At the HSE06 level, (C6H10O4N2)Cl2 in P-1 shows a computed lowest direct bandgap of 4.38 eV and a computed SOC-corrected band gap of 4.31 eV.
At the r²SCAN+U level, strontium cobaltite (SrCoO3) in R-3m, rhombohedral shows an average Bader volume per Sr atom of 14.9 Å3, an average Bader volume per Co atom of 6.8 Å3 and an average Bader volume per O atom of 11.5 Å3.
At the r²SCAN+rVV10 level, TmO2H2Cl in Pnma, orthorhombic (temperature: 300 K) shows a b-axis lattice thermal conductivity of 9.1 W/m-K and a lattice thermal conductivity κl in the c direction of 5.2 W/m-K.
At the r²SCAN+rVV10 level, an atomically thin sheet of PtSnHfS6 in P312, trigonal (1 monolayer) shows a formation enthalpy of -0.87 eV atom⁻¹.
At the r2SCAN level, Fe3Rh2 in P4/mmm shows a Fe–Fe nearest-neighbor distance of 2.51 Å and a minimum Fe–Rh interatomic distance of 2.57 Å.
According to r²SCAN+rVV10 shifted to the HSE06 gap, ZrCu2RbCsSe4 in P2, monoclinic has an energy at which direct absorption first reaches 1 per micrometre of 3.02 eV, a computed blueshift of the absorption onset from the bandgap of 0.38 eV, an energy at which direct absorption first reaches 10 per micrometre of 3.50 eV, an α_dir(589 nm) of 0.00 per μm and an ideal solar conversion efficiency of a 0.5 micron thick PV cell without phonon-assisted absorption of 3.7 %.
At the r²SCAN + SOC level, calcium bismuth tantalate (CaBi2Ta2O9) in C2/m, monoclinic shows a SOC-corrected r2SCAN band gap of 2.70 eV.
At the r²SCAN+rVV10 level, Sn3GeTe4 in R3m shows a Ge 4p-band center vs. VBM (occupied states) of -3.71 eV, a number of electrons in occupied 5s states per Te atom of 1.8, a Te 5s-band center vs. VBM (occupied states) of -11.76 eV, a number of electrons in occupied 5p states per Te atom of 4.2 and a Te 5p-band center vs. VBM (occupied states) of -3.29 eV.
According to r²SCAN with HSE06 band edges, Mg substituting for Y (Mg_Y) in Y2CaS4 in Pnma, orthorhombic (on the 4c site with fractional coordinates (0.39, 0.25, 0.92)) (remark: further charges may be stable) has a ZPL (e⁻ capture at q = 0) of 2.14 eV, a lattice reorganization energy λ (e⁻ capture, initial q = 0) of 0.82 eV, an avg. phonon energy (e⁻ capture at q = 0) of 27 meV, a HR factor S, lower limit (e⁻ capture, charge state 0) of 29.9, a classical barrier for nonradiative electron capture in the 0 charge state of 0.53 eV and an emission maximum assuming radiative electron capture by a center of charge 0 of 1.31 eV.
At the r2SCAN level, Mo2KRb3O8 in P-3m1, trigonal shows a number of electrons in occupied 2p states per O atom of 4.9 and an O 2p-band center vs. VBM (occupied states) of -1.21 eV.
According to r2SCAN, a PdPt2(110) slab in I4/mmm, tetragonal (3.9 Å thick layer) has an average distance from each atom to its closest neighbor of 2.691 Å, a film thickness (nucleus to nucleus) of 2.018 Å and a shortest interatomic distance d_min of 2.664 Å.
According to r²SCAN shifted to the HSE06 gap + SOC, PbBa3Cl4F4 in P4mm, tetragonal has a n(0) of 1.80, an optical permittivity ε_opt of 3.24, a n(589 nm) of 1.83, a birefringence in the long-wavelength limit of 0.023, a birefringence value (Δn) at λ = 589 nm of 0.026 and a νd of 33.
According to r²SCAN shifted to the HSE06 gap, Li-exchanged natrolite (Li2Al2Si3O10·2H2O) has an energy at which direct absorption first reaches 1 per micrometre of 7.71 eV, a computed blueshift of the absorption onset from the bandgap of 1.00 eV, an energy at which direct absorption first reaches 10 per micrometre of 8.36 eV, an α_dir(589 nm) of 0.00 per μm and an ideal solar conversion efficiency of a 0.5 micron thick PV cell without phonon-assisted absorption of 0.0 %.
According to r²SCAN+rVV10, Bi4SnIn4 in I4/m, tetragonal has a formation enthalpy of 0.10 eV atom⁻¹.
At the r²SCAN+rVV10 level, Pu2PCl2 in R-3m, rhombohedral shows a magnetic moment per atom of 0.00 Bohr magnetons per atom.
According to PBEsol, AuCu5 in C2/m, monoclinic has a minimum optical phonon frequency ω_min at the Γ point (imaginary modes negative) of 93.04 cm-1.
According to r2SCAN, Sc3Ag4 in I4/mmm has an incompressibility of 88 GPa.
At the r²SCAN+rVV10 with HSE06 band edges level, Se on Cl's site in Be2Te7Cl6 in Pnnm (site 8h at 0.14 0.15 0.15, in equilibrium with the phases into which the crystal would decompose) shows a defect formation energy E^f for a mid-gap Fermi level of 0.81 eV.
At the r²SCAN+rVV10 level, SnCaP in P4/nmm, tetragonal shows an interband ε2 at 0.5 eV of 2.1, an interband ε2 at 0.75 eV of 2.5, an interband ε2 at 1 eV of 6.1, an interband ε2 at 1.25 eV of 11, an interband ε2 at 1.5 eV of 5.5 and an interband ε2 at 2 eV of 7.9.
At the r2SCAN level, Ce3Os in Pnma shows a minimum Ce–Os interatomic distance of 2.56 Å.
According to r²SCAN+rVV10, TaHTe2 in R3m, rhombohedral has a hole eff. mass (ab plane) of 1.0 m₀ and a m*h,∥c of 11 m₀.
At the r²SCAN+rVV10 level, Pu3BiK4S8 in R-3m, rhombohedral shows a formation enthalpy of -1.73 eV atom⁻¹.
According to an estimate of Ce³⁺'s light (PBEsol ΔSCF and a learned potential's force constants, scaled to measurement), CaSr2Li2Na2Si2N6 in P1, triclinic has an est. Ce(III) 5d-to-4f transition energy in emission of 2.11 eV.
At the r2SCAN level, MoMgB4 in P6/mmm, hexagonal shows a shear modulus G of 191 GPa, a tensile modulus of 441 GPa, a Poisson's ratio of 0.16, a density of 5.00 g/cc, a bulk modulus (K) of 209 GPa and a universal anisotropy factor AU of 0.57.